Calculated properties

When FeVO4 (iron(III) vanadate) (C2/m) is calculated with r²SCAN+U, the average electron effective mass is 4.20 m_e.

We ran r²SCAN+SOC on holes in AlAsGa2Te3 (Cm) (remark: The undoped crystal's own electrons and holes change the coefficient by 10 μV/K or more up to 10¹⁹ per cm³ at 600 K and up to 10¹⁹ at 900 K, and the second set's often at heavier doping and lower temperature too. Those values, of which some even have their sign reversed, hang on the gap, and on giving electrons and holes the same relaxation time. r2SCAN usually makes a gap too narrow. HSE06 gives these bands a gap of 0.75 eV) and found that its Seebeck coefficient S at T = 600 K and doping concentration 1e+18 cm⁻³ is 109 μV/K, its Seebeck coefficient S at T = 600 K and doping concentration 1e+19 cm⁻³ is 374 μV/K, its Seebeck coefficient S at T = 600 K and doping concentration 1e+20 cm⁻³ is 203 μV/K and its Seebeck coefficient S at T = 600 K and doping concentration 1e+21 cm⁻³ is 50 μV/K.

We ran OFR2 on rock-salt zirconium mononitride and found that its volume per atom is 12.0 A^3/atom. Experimentally, ZrN (Fm-3m) has a volume of 11.99 Å³/atom (diffraction).

When Co4FeTi3 (Im-3m) is calculated with SevenNet-l3i5 (machine-learned potential), the frequency of the lowest Γ-point optical mode (negative values denote imaginary frequencies) is -63.43 cm-1.

We ran r²SCAN+U on Mg2Mn3O8 (Pmn2_1) and found that its a-axis electron effective mass is 1.2 m_e, its me*[001] is 2.5 m_e and its me*[010] is 4.3 m_e.

We ran DFT-r2SCAN on Co4Sc3Ta (Pmmm) and found that its theoretical E_gap is 0.00 eV.

We ran DFT-r2SCAN on C4W9 (R32) and found that its density is 17.06 g/cc, its ΔE vs. competing phases is 119 meV/atom, its cohesion energy is 7.85 eV per atom and its D(EF) is 0.39 per eV per atom.

We ran DFT-r2SCAN on FeNiPt (I4mm) and found that its frequency of the lowest Γ-point optical mode (negative values denote imaginary frequencies) is 127.6 cm-1.

We ran DFT-r2SCAN on Sc4RuZnGa2 (R-3m) and found that its 3d-projected electron count per Sc site in the occupied bands is 1.9, its mean energy of the filled scandium 3d states measured from the Fermi level is -1.92 eV, its 4d-projected electron count per Ru site in the occupied bands is 7.4, its mean energy of the filled ruthenium 4d states measured from the Fermi level is -2.25 eV, its 3d-projected electron count per Zn site in the occupied bands is 9.9 and its mean energy of the filled zinc 3d states measured from the Fermi level is -7.43 eV.

We ran HSEsol on substitutional C on the O site (C_O) in BiLa2O2 (I4/mmm) (1 in every 10 substituted) and found that its density of electronic states g(E) within roughly 0.4 eV on either side of the Fermi level is 0.185 states/eV per atom.

When BaAl3 (Pmma) is calculated with DFT-r2SCAN, the L* is 83, the CIE 1976 a* coordinate is -1, the b* is -1 and the chroma C* is 1.

When rhombohedral aluminium carbide (R-3m) is calculated with DFT-r2SCAN, the ⟨V_Bader⟩(Al) is 4.4 Å3 and the ⟨V_Bader⟩(C) is 20.9 Å3.

We ran r²SCAN+rVV10 on InTe2Y3 (Immm) and found that its 4d-projected electron count per Y site in the occupied bands is 2.1, its mean energy of the filled yttrium 4d states measured from the Fermi level is -2.66 eV, its 5s-projected electron count per In site in the occupied bands is 1.2, its mean energy of the filled indium 5s states measured from the Fermi level is -5.52 eV, its 5p-projected electron count per In site in the occupied bands is 2.6 and its mean energy of the filled indium 5p states measured from the Fermi level is -1.27 eV.

When Ta2ZnZr (F-43m) is calculated with DFT-r2SCAN, the volume per atom is 18.1 A^3/atom.

We ran DFT-r2SCAN on FeHf2Zr6 (P-62m) and found that its 5d-projected electron count per Hf site in the occupied bands is 3.1, its mean energy of the filled hafnium 5d states measured from the Fermi level is -1.52 eV, its 4d-projected electron count per Zr site in the occupied bands is 3.1, its mean energy of the filled zirconium 4d states measured from the Fermi level is -1.61 eV, its 3d-projected electron count per Fe site in the occupied bands is 6.9 and its mean energy of the filled iron 3d states measured from the Fermi level is -1.85 eV.

We ran DFT-PBEsol on CSnTiZr (P6_3mc) (remark: without LO-TO splitting) and found that its highest phonon wavenumber at q = 0 (without LO–TO splitting) is 590 cm-1.

When Ag5Ba6In (Immm) is calculated with DFT-r2SCAN, the L* is 65, the CIE 1976 a* coordinate is -2, the b* is -18 and the chroma C* is 18.

We ran DFT-r2SCAN on Mg3Pd2Y (Immm) and found that its volume per atom is 20.7 A^3/atom.

We ran DFT-r2SCAN on Ca5Au4Zn (P4/mmm) and found that its R at λ = 450 nm is 44 %, its R at λ = 550 nm is 41 %, its R at λ = 633 nm is 69 % and its R at λ = 650 nm is 72 %.

When BaMgSe4Zr (P4/nbm) is calculated with RS-DDH, the theoretical E_gap is 3.83 eV.

We ran r²SCAN+rVV10 on Fr2SnTeSe2 (C2/m) and found that its EFG tensor eigenvalue Vzz for Sn is -13.1 ×10²¹ V/m², its Sn-site field-gradient asymmetry parameter is 0.79, its EFG tensor eigenvalue Vzz for Te is 64.7 ×10²¹ V/m² and its Te-site field-gradient asymmetry parameter is 0.03.

We ran DFT-HSE06 on the orthorhombic SnS(100)/tetragonal SnO2(110) heterojunction (remark: this method missed its lab check) and found that its band offset VBM(SnS) − VBM(SnO2) is 2.64 eV and its band offset CBM(SnS) − CBM(SnO2) is 1.00 eV.

We ran PET-MAD-S 1.6 (machine-learned potential) on Cd2Zn2Se3Te (C2) (-0.5% biaxial strain in the (001) plane) and found that its volume per atom is 26.9 A^3/atom.

We ran DFT-r2SCAN on the (01-11) surface of C2Cr3Ga2V (P3m1) (non-spin-polarized) and found that its surface formation energy is 2.13 J/m².